Computed values

[HISS] FeIr2Rh in #119, pressure: 6 GPa: net spin moment = 1.00 μB/atom
[r2SCAN+rVV10] P63/mmc titanium (10-10) with a Fm-3m yttrium monoselenide (100) overlayer: ideal work of separation (W_sep) = 2.01 J m⁻², shortest distance across the interface = 2.58 Å, Φ(YSe) − Φ(Ti) = -1.20 eV
[r2SCAN+D4] monteponite (cadmium(II) oxide): atomic volume = 13.1 Å3/atom; vs expt.: volume 12.94 Å³/atom (diffraction)
[HSE06] Sr2CoH5 in #107: computed minimum direct band gap = 1.25 eV, computed band gap in the presence of spin-orbit coupling = 0.89 eV
[r2SCAN and r2SCAN+rVV10] SbAs3Se6 in #11: frequency of the highest polar LO mode = 266 cm-1
[r2SCAN] LaPd3Si2 in C2/m: La 5d orbital occupancy per atom = 2.2, lanthanum 5d band centre (filled states only, Fermi level at zero) = -2.73 eV, La 4f orbital occupancy per atom = 0.2, lanthanum 4f band centre (filled states only, Fermi level at zero) = -2.17 eV, Pd 4d orbital occupancy per atom = 9.2, palladium 4d band centre (filled states only, Fermi level at zero) = -3.64 eV
[r2SCAN] Sc3Rh4Cu in #166: width of the hyperbolic region = 0.00 eV, mean imaginary part of the interband dielectric function from 800 to 2500 nm = 38
[r2SCAN with HSE06 band edges] Zn2GaPN4 in #82, missing gallium atom, chemical potential limit: equilibrium with host decomposition phases: charge-state +3 formation energy (E_F at the VB maximum) = 4.82 eV, charge-state +2 formation energy (E_F at the VB maximum) = 5.81 eV, charge-state 0 formation energy (E_F at the VB maximum) = 6.66 eV, charge-state -1 formation energy (E_F at the VB maximum) = 8.16 eV, charge-state -2 formation energy (E_F at the VB maximum) = 10.03 eV, charge-state -3 formation energy (E_F at the VB maximum) = 12.28 eV
[r2SCAN] La12Co5Ga in #12: net spin moment = 0.00 μB/atom
[HSE06] interfacial Y_Mo in MoSi2(110)/Si(001), 1.12×10¹⁴ atoms/cm² (remark: another sort of site lies lower; an idealized interface; the same calculation in r2SCAN failed its lab check): total energy with the impurity replacing Si in the first atomic layer of MoSi2 minus that with it at the main interface site = -1.38 eV, ΔE (substituting for Mo in MoSi2 atomic layer 2, relative to the main interface site) = 0.00 eV, energy at the Mo site in bulk MoSi2 relative to the main interface site = 2.77 eV
[r2SCAN] CuTh2(PO4)3 in C2/c: energy offset between the first and second valence bands = 0.26 eV
[r2SCAN] BaSrPdO3 in Imm2: ratio of bulk to shear moduli (K/G) = 1.94, compressional wave velocity = 5.18 km s⁻¹, transverse speed of sound = 2.86 km s⁻¹, Debye sound velocity v_D = 3.19 km s⁻¹, θ_Debye = 374 K, minimum lattice thermal conductivity = 0.94 W/m-K